DFT results

r2SCAN+rVV10 predicts that SnBrCl in Pnma, No. 62 has a bulk modulus of 18 GPa.

r2SCAN+U+rVV10 gives KSrFeCl<sub>5</sub> in C2/c, No. 15 a site moments (Fe) of 3.52 μB.

DFT-r2SCAN gives CaAg6Ge2 in P4/mmm an interband ε2 (0.5 eV) of 49, an interband ε2 (0.75 eV) of 39, an interband ε2 (1 eV) of 28, an interband ε2 (1.25 eV) of 24, an interband ε2 (1.5 eV) of 20 and an interband ε2 (2 eV) of 14.

DFT-HSE06 gives TiTeS in C2/m, No. 12 a calculated band gap with spin-orbit coupling of 0.00 eV.

r2SCAN+rVV10 predicts that Fe(C4H4N8)(SCN)2·2H2O in P-1 has a volume of 10.9 Å³ per atom. In experiments on it, the volume is 11.85 Å³/atom (173 K, diffraction).

r2SCAN0 gives beta-CuCNS in P6<sub>3</sub>mc, No. 186 a calculated smallest direct gap of 4.548 eV. Experiment gives CuCNS (rhombohedral beta-CuCNS, R3m) a smallest direct gap of 3.84 eV (film, UV-vis absorption).

r2SCAN+rVV10 gives cubic titanium carbide (100) covered by tetragonal niobium arsenide (001) a shortest distance across of 2.13 Å.

DFT-HSE06 predicts that a Zr atom occupying a Hf site (Zr<sub>Hf</sub>) in glassy Al<sub>25</sub>Hf<sub>12.5</sub>O<sub>62.5</sub> (at.%) (mean over sites) (remark: this method missed its lab check; a learned potential made the glass) has a vertical level above valence band (charge -1 to 0) of 3.89 eV and a vertical level below conduction band (charge -1 to 0) of 1.86 eV.

r2SCAN with HSE06 band edges gives Pt at an interstitial site (Pt<sub>i</sub>) in α-quartz silica in P3<sub>2</sub>21, No. 154 (remark: further charges may be stable) a transition level above valence band (+2/+1) of 1.70 eV, a transition level below conduction band (+2/+1) of 6.08 eV, a transition level above valence band (+1/0) of 3.49 eV, a transition level below conduction band (+1/0) of 4.29 eV, a transition level above valence band (0/-2) of 6.11 eV and a transition level below conduction band (0/-2) of 1.67 eV.

DFT-r2SCAN predicts that ordered Sr<sub>0.5</sub>Ca<sub>0.5</sub>AuAs in P-3m1, No. 164 has a shear modulus of 34 GPa and a Young's modulus of 88 GPa.

DFT-r2SCAN predicts that BaSr<sub>2</sub>(AsO<sub>4</sub>)<sub>2</sub> in R-3m, No. 166 has a quadrupole coupling size (Sr) of 37.5 MHz, a highest NQR line (Sr) of 6.26 MHz, a field gradient Vzz (As) of -1.18 ×10²¹ V/m², a field gradient's asymmetry (As) of 0.00, a quadrupole coupling size (As) of 8.88 MHz and a highest NQR line (As) of 4.44 MHz.

r2SCAN+SOC predicts that K3Li2RuF9 in P-3m1, No. 164 has a magnetic anisotropy constant of -6.05 MJ/m³, a magnetic anisotropy energy of -7.6 meV per magnetic atom and a spin magnetisation of 0.12 T.